{"formula": "stannite Cu2CdSnSe4", "sg": "I-42m", "xc": "r2SCAN meta-GGA", "cell volume per atom [Å³ per atom]": 24.6, "lab value": "volume = 24.26 Å³/atom (diffraction)"}
{"formula": "AuCu3O4", "sg": "P2/m", "xc": "r2SCAN meta-GGA", "cell volume per atom [Å³ per atom]": 11.8}
{"formula": "MoSTe", "sg": "F-43m", "xc": "HSE12", "cell volume per atom [Å³ per atom]": 22.2}
{"formula": "Cd2MgSe2Te", "sg": "P3m1", "xc": "GGA-PBEsol", "cell volume per atom [Å³ per atom]": 29.7}
{"formula": "TaO2H", "sg": "R3m", "xc": "HSE06+D3", "cell volume per atom [Å³ per atom]": 9.9}
{"formula": "CuInSeS", "sg": "Pmm2", "case": "1 + 1 superlattice", "xc": "r2SCAN meta-GGA", "cell volume per atom [Å³ per atom]": 22.8}
{"formula": "ordered YIn1.5Al1.5", "sg": "Pmmm", "xc": "r2SCAN meta-GGA", "cell volume per atom [Å³ per atom]": 21.8}
{"formula": "Mg7Sr3Zn4", "sg": "C2/m", "xc": "r2SCAN meta-GGA", "cell volume per atom [Å³ per atom]": 25.1}
{"formula": "TiNbSn2As2", "sg": "P4mm", "case": "+1.5% biaxial strain in the (001) plane", "xc": "BEEF-vdW", "cell volume per atom [Å³ per atom]": 20.9}
{"formula": "Mg5SeS4", "sg": "I4/m", "xc": "r²SCAN+rVV10", "cell volume per atom [Å³ per atom]": 18.0}
{"formula": "MgNi3O6", "sg": "C2/m", "xc": "r2SCAN meta-GGA", "cell volume per atom [Å³ per atom]": 10.1}
{"formula": "Ca2PtSn", "sg": "P21/m", "xc": "r2SCAN meta-GGA", "cell volume per atom [Å³ per atom]": 27.3}
{"formula": "ZrO2", "sg": "Pca21", "xc": "GGA-PBEsol", "cell volume per atom [Å³ per atom]": 11.2, "lab value": "volume = 11.28 Å³/atom (diffraction)"}
{"formula": "BiLaSbY", "sg": "R3m", "xc": "PET-MAD-S 1.6 (machine-learned potential)", "cell volume per atom [Å³ per atom]": 33.4}
{"formula": "NbW3Ni4Ge4", "sg": "Pm", "case": "-0.75% biaxial strain in the (001) plane", "xc": "HSE06 hybrid DFT", "cell volume per atom [Å³ per atom]": 13.4}
{"formula": "Ge2La2NSc2", "sg": "I4/mmm", "xc": "DFT-LDA", "cell volume per atom [Å³ per atom]": 20.9}
{"formula": "Cu2LaNi3", "sg": "P6/mmm", "case": "-1.2% biaxial strain in the (0001) plane", "xc": "PET-OMat-S (machine-learned potential)", "cell volume per atom [Å³ per atom]": 14.5}
{"formula": "GaGeY", "sg": "I41md", "xc": "r2SCAN meta-GGA", "cell volume per atom [Å³ per atom]": 20.6}
{"formula": "Cu2HfS3", "sg": "P21/m", "xc": "r2SCAN meta-GGA", "cell volume per atom [Å³ per atom]": 19.0}
{"formula": "TiV5", "sg": "Cmmm", "xc": "HSE12s", "remark": "doubtful: it relaxed to a cell whose proportions differ from the given one's by over 8%", "cell volume per atom [Å³ per atom]": 13.7}
{"formula": "LaNa2O4Y", "sg": "P2/m", "xc": "r2SCAN meta-GGA", "cell volume per atom [Å³ per atom]": 14.9}
{"formula": "Co3IrSi2", "sg": "Pmc21", "xc": "r2SCAN meta-GGA", "cell volume per atom [Å³ per atom]": 11.4}
{"formula": "Au2LiMg", "sg": "Cmmm", "xc": "GGA-PBEsol", "remark": "doubtful: it relaxed to a cell whose proportions differ from the given one's by over 8%", "cell volume per atom [Å³ per atom]": 15.8}
{"formula": "Mo3Pt2Ta3", "sg": "R32", "xc": "SevenNet-l3i5 (machine-learned potential)", "cell volume per atom [Å³ per atom]": 16.8}
{"formula": "CrMn3Te4", "sg": "P-3m1", "xc": "r2SCAN meta-GGA", "cell volume per atom [Å³ per atom]": 24.0}
{"formula": "Mg2Zr5O12", "sg": "P-1", "xc": "r2SCAN meta-GGA", "cell volume per atom [Å³ per atom]": 11.7}
{"formula": "BiO3Sr", "sg": "P21/c", "xc": "r2SCAN meta-GGA", "cell volume per atom [Å³ per atom]": 15.6, "lab value": "volume = 15.38 Å³/atom (diffraction)"}
{"formula": "FrKS", "sg": "P4/nmm", "xc": "r²SCAN+rVV10", "cell volume per atom [Å³ per atom]": 36.0}
{"formula": "AgMg5", "sg": "I4/mcm", "xc": "HSE06 hybrid DFT", "cell volume per atom [Å³ per atom]": 22.8}
{"formula": "FeHf4Ir3", "sg": "I4/mmm", "xc": "SevenNet-0 (machine-learned potential)", "cell volume per atom [Å³ per atom]": 17.3}
{"formula": "Cd3SSe5Zn3", "sg": "Cm", "xc": "Stillinger-Weber (force field)", "cell volume per atom [Å³ per atom]": 24.7}
{"formula": "CN4NbTi4", "sg": "I4/mmm", "xc": "PET-OMAD-S (machine-learned potential)", "cell volume per atom [Å³ per atom]": 9.7}